tetragonal WO$_3$ in P4/nmm, #129, +0.75% biaxial strain in the (001) plane; DFT (PBEsol); lowest optical phonon at the zone centre (negative if imaginary): -199.8 cm⁻¹
GeOsS in Pmn2$_1$, #31; r2SCAN meta-GGA; formation energy: -0.31 eV/atom
TaCrCo$_2$O$_6$ in R3, #146; r2SCAN+U; computed band gap: 2.49 eV
NaLuO2 in R-3m; r2SCAN meta-GGA; density: 7.28 g/cm³; energy above competing phases: -141 meV/atom
WNi2Ir4Ga in P4/mmm; r2SCAN meta-GGA; volume: 13.4 Å³/atom
Ta2PdS6 in C2/m, sheet, 2 layers; PBE+D3(BJ); cleavage energy: 0.54 J/m2
Mg$_2$CaSi$_3$ in P6/mmm, #191, wavelength: 250, thickness: 10; DFT (PBEsol); least plasma energy over polarisations: 5.88 eV; reflectance at 250 nm: 74 %; plasmonic quality −ε1/ε2 at 250 nm: 1.65; lightness L*: 79; redness a*: 3; yellowness b*: -6
TiSiC$_2$ in P$\bar{4}$m2, #115; DFT (PBE); computed smallest direct gap: 0.441 eV
wurtzite LiBr, copper-on-lithium substitution, 1 in 18; r2SCAN meta-GGA; substitution energy: 2.90 eV
LaScB$_2$O$_6$ in R$\bar{3}$c, #167; r2SCAN, of the electrons alone; refractive index: 1.863; birefringence: 0.085
InZnLi$_3$Si$_2$ in P6$_3$mc, #186; r2SCAN+rVV10; density: 3.46 g/cm³; energy above competing phases: 60 meV/atom; cohesive energy: 2.91 eV/atom
AlYSi in Cmcm, #63; DFT (PBE); density: 4.05 g/cm³; energy above competing phases: -4 meV/atom; cohesive energy: 4.70 eV/atom; states at Fermi level: 0.31 per eV per atom
Co7Al in Im-3m; r2SCAN meta-GGA; largest atomic moment: 2.11 μB; magnetisation: 1.68 T; size of the spin polarisation at Fermi level: 64 %; lead of parallel spins over the best other order: 151 meV per magnetic atom
C15 Laves phase Pt$_2$Ba, wavelength: 633, thickness: 10; DFT (PBE); least plasma energy over polarisations: 3.45 eV; reflectance at 633 nm: 64 %; plasmonic quality −ε1/ε2 at 633 nm: 0.17; lightness L*: 82; redness a*: -2; yellowness b*: 23
hexagonal VB$_2$; DFT (PBEsol); volume: 7.7 Å³/atom; vs measured: volume 7.93 Å³/atom (295 K, diffraction)
TiHf$_2$C$_3$ in P$\bar{3}$m1, #164, on the lattice of Ta2TiC3; DFT (PBEsol); mean distance to the nearest neighbour: 2.185 Å; mean distance from the Hf site to its 6 nearest neighbours: 2.225 Å
KAsF$_6$ in R$\bar{3}$, #148; r2SCAN+rVV10; volume: 13.2 Å³/atom; vs measured: volume 14.17 Å³/atom (291 K, diffraction)
SnSSe in P$\bar{3}$m1, #164; vdW-DF-cx; density of states at the Fermi level: 0.410 states/eV per atom
AlZn$_2$ in P6$_3$/mmc, #194; PBEsol with the coupling to phonons; Sommerfeld coefficient γ: 2.60 mJ/(mol K²)
Cu$_3$Ni in P$\bar{6}$m2, #187; EAM (force field); volume: 11.8 Å³/atom
BN in F-43m; DFT (PBEsol); mean electron effective mass: 0.38 m_e
RaOs4Sb12 in Im-3; r2SCAN meta-GGA; formation energy: -0.21 eV/atom
Zn$_4$TeSe$_3$ in P$\bar{4}$3m, #215; DFT-LDA; mean electron effective mass: 0.08 m_e
Li$_2$As in Fm$\bar{3}$m, #225; DFT (PBEsol); density: 2.75 g/cm³; states at Fermi level: 0.69 per eV per atom
BeCu2S2 in I4/mmm; r2SCAN+rVV10; density of states within about 0.2 eV of the Fermi level: 0.245 states/eV per atom
SiSe in Cmcm, #63; r2SCAN+rVV10; density: 3.62 g/cm³; energy above competing phases: 49 meV/atom; cohesive energy: 4.09 eV/atom; states at Fermi level: 0.01 per eV per atom
BeSbF5 in P21; r2SCAN+rVV10; formation energy: -2.91 eV/atom
1T-HfSe$_2$ in P$\bar{3}$m1, #164, two-dimensional crystal, 3 layers; DFT-LDA; cleavage energy: 0.31 J/m2
AlGa$_2$ScN$_4$ in Cmmm, #65; MACE-MPA-0 (machine-learned potential); lowest optical phonon at the zone centre (negative if imaginary): 93.46 cm⁻¹
Al$_2$GaScN$_4$ in P$\bar{4}$2m, #111, +3.6% biaxial strain in the (001) plane, other dimensions held; DFT (PBEsol) (remark: without LO-TO splitting); highest zone-center phonon frequency: 650 cm-1
SiC in P3m1, -1.5% biaxial strain in the (0001) plane; PET-OMat-S (machine-learned potential); volume: 10.6 Å³/atom; vs measured: unstrained SiC (R3m): volume 10.33 Å³/atom (diffraction)
AuBa$_2$LiSb$_2$ in Pmmn, #59; r2SCAN+rVV10; density: 6.46 g/cm³; energy above competing phases: 7 meV/atom; cohesive energy: 3.68 eV/atom